Computed values

## FrRb2SiF7 (P4/mbm)
r2SCAN results
atomic volume: 18 Å3/atom

## Y2ScInN4 (P4mm), ε_biax = -1% in the (001) plane
PET-MAD-S 1.6 (machine-learned potential) results
atomic volume: 13 Å3/atom

## C5H12Cl2N2Pd (P212121)
r²SCAN+rVV10 results
atomic volume: 10 Å3/atom
experiment: volume 10.13 Å³/atom (150 K, diffraction)

## Pd2NiSi4 (C2/m), -1.6% [100] uniaxial strain
PBEsol results
remark: doubtful: it relaxed to a cell whose proportions differ from the given one's by over 8%
atomic volume: 15 Å3/atom

## Ca3Al2O6 (R-3)
r2SCAN results
atomic volume: 14 Å3/atom
experiment: Ca3Al2O6 (Pm-3m): volume 13.43 Å³/atom (diffraction)

## Sb4SSe5 (C2/m)
PBEsol results
atomic volume: 27 Å3/atom

## LuTi2Al2Ga2 (Imm2)
r2SCAN results
atomic volume: 17 Å3/atom

## Ba2SrAl2O6 (C2/m)
PBEsol results
atomic volume: 17 Å3/atom

## Fe3CoPt2Ni2 (Pmmm), -0.75% [100] uniaxial strain
EAM (force field) results
atomic volume: 12 Å3/atom

## PbCd2Se3 (Imm2)
PBEsol results
atomic volume: 31 Å3/atom

## Al (P6/mmm)
PBEsol results
atomic volume: 17 Å3/atom
experiment: Al (Fm-3m): volume 16.60 Å³/atom (diffraction)

## Ba3H5I (Cmcm)
r2SCAN results
atomic volume: 22 Å3/atom

## ZnSnF6 (R-3)
vdW-DF results
atomic volume: 13 Å3/atom
experiment: volume 13.55 Å³/atom (diffraction)

## La3Pd2Ga9 (Immm)
r2SCAN results
atomic volume: 20 Å3/atom

## AgPAsN (P1)
PBEsol results
atomic volume: 17 Å3/atom

## BiNbO4 (Cmc2_1), ε_biax = +1.5% in the (001) plane
MACE-MPA-0 (machine-learned potential) results
atomic volume: 15 Å3/atom
experiment: unstrained BiNbO4 (P-1): volume 13.55 Å³/atom (diffraction)

## Ge2OsSi21O48 (C2)
r2SCAN results
atomic volume: 13 Å3/atom

## CaCo6As4 (P-6m2)
r2SCAN results
atomic volume: 13 Å3/atom

## BAsO3Se (P-1)
r²SCAN+rVV10 results
atomic volume: 15 Å3/atom

## Ca3Ta2O8 (C2/c)
r2SCAN results
atomic volume: 14 Å3/atom

## MgCdTe2 (P3m1)
r²SCAN+rVV10 results
atomic volume: 31 Å3/atom

## La2IrAgZn4 (Amm2)
r2SCAN results
atomic volume: 20 Å3/atom

## C17H15PO4 (P1)
r²SCAN+D3(BJ) results
atomic volume: 9 Å3/atom

## hexagonal Cr2N
r2SCAN results
atomic volume: 9 Å3/atom
experiment: volume 9.97 Å³/atom (diffraction)